Computed values

PBEsol predicts that Ti₃SiCN₃ (No. 99) has a mean atomic volume of 9 Å³ per atom.
r2SCAN+U predicts that Li₃MoF₅ (No. 8) has a mean atomic volume of 11 Å³ per atom.
r2SCAN gives CaIrZnH₆ (No. 216) (non-spin-polarized) a mean atomic volume of 9 Å³ per atom.
r2SCAN gives NiAs-type scandium monotelluride (No. 194) (+1.2% [0001] uniaxial strain) a mean atomic volume of 26 Å³ per atom.
Experiment gives unstrained PtS (P42/mmc) a volume of 18.36 Å³/atom (diffraction). PBE predicts that platinum monosulfide (No. 131) (-0.5% [001] uniaxial strain) has a mean atomic volume of 19 Å³ per atom.
r2SCAN predicts that CsGaH₄ (No. 216) has a mean atomic volume of 20 Å³ per atom.
r2SCAN gives K₃Na₂Th₂F₁₃ (No. 38) a mean atomic volume of 15 Å³ per atom.
LDA gives ordered Ga₀.₅Al₀.₅N (No. 166) a mean atomic volume of 9 Å³ per atom.
PET-MAD-S 1.6 (machine-learned potential) predicts that zinc-blende GaSb (F-43m) (-1% biaxial strain in the (001) plane) has a mean atomic volume of 29 Å³ per atom.
PBEsol gives Cs₂VF₄ (No. 139) a mean atomic volume of 19 Å³ per atom.
In experiments on FeO(OH) (Pmn21), the volume is 8.19 Å³/atom (diffraction). r2SCAN+U gives epsilon-iron(III) oxide-hydroxide a mean atomic volume of 8 Å³ per atom.
PW91 gives ordered Sc₀.₅Al₀.₅N (No. 156) (ε_biax = +1.6% in the (0001) plane) a mean atomic volume of 13 Å³ per atom.
PBEsol predicts that TaNbN (P4/nmm) has a mean atomic volume of 13 Å³ per atom.
r2SCAN+rVV10 gives Cs₂TlInTe₄ (No. 121) a mean atomic volume of 39 Å³ per atom.
r2SCAN predicts that RaIrF6 (R-3) has a mean atomic volume of 15 Å³ per atom.
PBE predicts that NaLaAu₂Si₂ (No. 164) has a mean atomic volume of 22 Å³ per atom.